## LiFeF4 [P-1]
r²SCAN results
largest atomic moment: 3.99 μB
magnetisation: 0.00 T
lead of parallel spins over the best other order: -119 meV per magnetic atom

## K3FeO2 [P41212]
r²SCAN results
largest atomic moment: 2.50 μB
magnetisation: 0.00 T
lead of parallel spins over the best other order: -6 meV per magnetic atom

## ZrMnGe [P-62m]
r²SCAN results
largest atomic moment: 3.50 μB
magnetisation: 0.65 T
size of the spin polarisation at Fermi level: 1 %
lead of parallel spins over the best other order: 95.9 meV per magnetic atom

## NaBa2FeS4 [P-1]
r²SCAN results
largest atomic moment: 3.61 μB
magnetisation: 0.00 T
lead of parallel spins over the best other order: -20 meV per magnetic atom

## GdGaAl [Pnma]
r²SCAN results
largest atomic moment: 7.31 μB
magnetisation: 1.45 T
size of the spin polarisation at Fermi level: 28 %
lead of parallel spins over the best other order: 53 meV per magnetic atom

## UNiAs2 [P4/nmm]
r²SCAN results
largest atomic moment: 2.18 μB
magnetisation: 0.00 T
size of the spin polarisation at Fermi level: 0.0 %
lead of parallel spins over the best other order: -13 meV per magnetic atom

## Ca3Y5P4 [R-3m]
r²SCAN results
remark: the magnetic order is undecided
largest atomic moment: 0.10 μB
magnetisation: 0.01 T
size of the spin polarisation at Fermi level: 15 %
lead of parallel spins over the best other order: 0.0 meV per magnetic atom

## CsVCl3 [P63/mmc]
r²SCAN+U+rVV10 results
largest atomic moment: 2.44 μB
magnetisation: 0.00 T
measured: ordered moment = 1.97 μB (for V, extrapolated to 0 K, by neutron scattering)